compound	space group	functional	remark	result	measured
ReNi	P4/mmm	DFT (r2SCAN)	the magnetic order is undecided	maximum local magnetic moment 0.21 Bohr magnetons; volume magnetization μ$_{0M}$ 0.13 T; abs(P(E$_F$)) 26 %; energetic preference for ferromagnetism over the lowest-lying alternative ordering 1 meV per magnetic atom	-
Co3ZrO5	P21/c	r²SCAN+U	-	maximum local magnetic moment 2.59 Bohr magnetons; volume magnetization μ$_{0M}$ 0.00 T; energetic preference for ferromagnetism over the lowest-lying alternative ordering -52 meV per magnetic atom	-
Y$_2$Fe$_3$Al	#166	DFT (r2SCAN)	-	maximum local magnetic moment 2.59 Bohr magnetons; volume magnetization μ$_{0M}$ 0.00 T; abs(P(E$_F$)) 0.00 %; energetic preference for ferromagnetism over the lowest-lying alternative ordering -83 meV per magnetic atom	-
GdMnO$_4$	#141	r²SCAN+U	-	maximum local magnetic moment 6.88 Bohr magnetons; volume magnetization μ$_{0M}$ 0.00 T; energetic preference for ferromagnetism over the lowest-lying alternative ordering -4 meV per magnetic atom	-
Y2MnFeO6	P21/c	DFT (r2SCAN)	-	maximum local magnetic moment 3.83 Bohr magnetons; volume magnetization μ$_{0M}$ 0.41 T; energetic preference for ferromagnetism over the lowest-lying alternative ordering -106 meV per magnetic atom	-
Mn$_3$As$_2$	#72	r²SCAN+rVV10	-	maximum local magnetic moment 3.97 Bohr magnetons; volume magnetization μ$_{0M}$ 0.00 T; energetic preference for ferromagnetism over the lowest-lying alternative ordering -433.6 meV per magnetic atom	Mn3As2 (C2/m): ordered moment = 4.48 μB (for Mn, give or take 0.13, the largest of four Mn sites, at 3 K, by neutron diffraction, on a powder), saturation moment per atom = 0.1938 μB (magnetometry)
Y$_2$Fe$_2$GaGe$_3$	#38	DFT (r2SCAN)	-	maximum local magnetic moment 2.78 Bohr magnetons; volume magnetization μ$_{0M}$ 0.42 T; abs(P(E$_F$)) 3 %; energetic preference for ferromagnetism over the lowest-lying alternative ordering 5 meV per magnetic atom	-
CeTh$_2$S$_3$	#164	DFT (r2SCAN)	-	maximum local magnetic moment 0.97 Bohr magnetons; volume magnetization μ$_{0M}$ 0.00 T; abs(P(E$_F$)) 0.00 %; energetic preference for ferromagnetism over the lowest-lying alternative ordering -7 meV per magnetic atom	-